* ZnSiN$_{2}$ (space group P3m1, #156), uniaxial strain ε = +1.5% along [11$\bar{2}$0]: hybrid DFT (HSE06) theoretical band-gap energy 1.98 eV
* Li$_{10}$BaLa$_{4}$Al$_{4}$SiO$_{20}$ (space group Cm, #8): an estimate of Ce³⁺'s light (PBEsol ΔSCF and a learned potential's force constants, scaled to measurement) estimated Ce³⁺ 5d–4f photoluminescence (PL) energy 2.85 eV
* ordered LiTa$_{0.5}$Nb$_{0.5}$O$_{3}$ (space group R3, #146), Vac$_\text{Li}$ defect, 3a position (0, 0, 0), optimal growth conditions for forming this defect: r²SCAN with HSE06 band edges E$_{f}$(q = +2, E$_{F}$ = E$_{VBM}$) 0.32 eV, E$_{f}$(q = -1, E$_{F}$ = E$_{VBM}$) 3.15 eV
* Ti5Ir (space group Cmmm): PET-OMAD-S (machine-learned potential) average volume per atom 15.7 Å³ per atom
* RbAuPo (space group Pmma, #51): r²SCAN+rVV10 energy above the convex hull 0.0 meV/atom, cohesive energy E$_{c}$ 2.97 eV per atom, density 7.34 g/cm^3, ΔH$_{f}$ (incl. SOC) -0.541 eV per atom
* Pd$_{8}$Se (space group P$\bar{6}$2m, #189): DFT (r2SCAN) ε$_{1}$ at 633 nm -11, imaginary part of the dielectric function at 633 nm 20
* CmI$_{2}$Cl (space group C2/m, #12): r²SCAN+rVV10 Cl quadrupolar coupling constant C$_{Q}$ (absolute value) 7.46 MHz, highest zero-field quadrupole resonance frequency of the Cl nuclei 3.90 MHz
* ordered SrLaTa$_{0.5}$Nb$_{0.5}$VO$_{6}$ (space group Pc, #7): r²SCAN+U net magnetization 0.00 Bohr magnetons per atom
* Y$_{2}$Ru$_{2}$Si$_{2}$B (space group C2/m, #12): DFT (r2SCAN) B$_{0}$ 129 GPa
* Na$_{4}$Pm$_{3}$TbS$_{8}$ (space group R$\bar{3}$m, #166): DFT (r2SCAN) electron DOS effective mass 0.83 m_0, effective density of states in the conduction band at room temperature 1.9e+19 cm⁻³, energy of the next conduction band above the lowest one 0.03 eV, hole effective mass m$_{h}$* 1.4 m_0, valence band DOS mass 3.8 m_0, effective density of states for holes at room temperature 1.9e+20 cm⁻³
* Sc$_{5}$Ag$_{4}$In (space group P4/mmm, #123), (001) biaxial strain, ε = +2.25%: DFT (r2SCAN) a-axis lattice constant 3.511 angstrom, c 16.91 angstrom, density 6.144 g/cm^3, average nearest-neighbor distance 2.986 angstrom, d$_{min}$(In–first shell) 3.093 angstrom, maximum first-shell In–neighbour separation r$_{max}$ 3.511 angstrom
* Sc3Pt2Si3 (space group Cmcm): DFT (r2SCAN) mean ε2 over 800–2500 nm (interband only, no Drude term) 32